First-principles data

## Ag2GeS3 (Cmc2_1, #36)
r2SCAN meta-GGA results
r2SCAN band gap without spin-orbit coupling: 0.94 eV
experimental value: band gap 2.04 eV (powder, UV-vis diffuse reflectance)

## CsTiSe3 (P-1, #2)
r2SCAN meta-GGA results
r2SCAN band gap without spin-orbit coupling: 0.95 eV

## C8H24N7Ta (C2/m, #12)
r2SCAN meta-GGA results
r2SCAN band gap without spin-orbit coupling: 2.24 eV

## Li2PbTeO6 (R3, #146)
r2SCAN meta-GGA results
r2SCAN band gap without spin-orbit coupling: 1.62 eV

## YAsOSe2 (P4/nmm, #129)
r2SCAN meta-GGA results
r2SCAN band gap without spin-orbit coupling: 0.15 eV

## Ge4Se3S (Pmn21)
r2SCAN meta-GGA results
r2SCAN band gap without spin-orbit coupling: 0.97 eV
experimental value: GeS0.25Se0.75 (alloy, Pnma): band gap 1.27 eV (nanostructure, diffuse reflectance)

## LiMo2SbO8 (C2/c)
r2SCAN meta-GGA results
r2SCAN band gap without spin-orbit coupling: 2.09 eV

## C16H20BrN (P2_1, #4)
r2SCAN meta-GGA results
r2SCAN band gap without spin-orbit coupling: 3.70 eV

## Rb2BeGeBr6 (R3, #146)
r2SCAN meta-GGA results
r2SCAN band gap without spin-orbit coupling: 3.27 eV

## C16H16Se2 (P21/c)
r2SCAN meta-GGA results
r2SCAN band gap without spin-orbit coupling: 3.41 eV

## Pb2ZrTiO6 (Pm, #6)
r2SCAN meta-GGA results
r2SCAN band gap without spin-orbit coupling: 2.76 eV

## RaLa2PtO5 (P4/mbm, #127)
r2SCAN meta-GGA results
r2SCAN band gap without spin-orbit coupling: 2.78 eV

## SrCuScTeS2 (Cmcm, #63)
r2SCAN meta-GGA results
r2SCAN band gap without spin-orbit coupling: 0.51 eV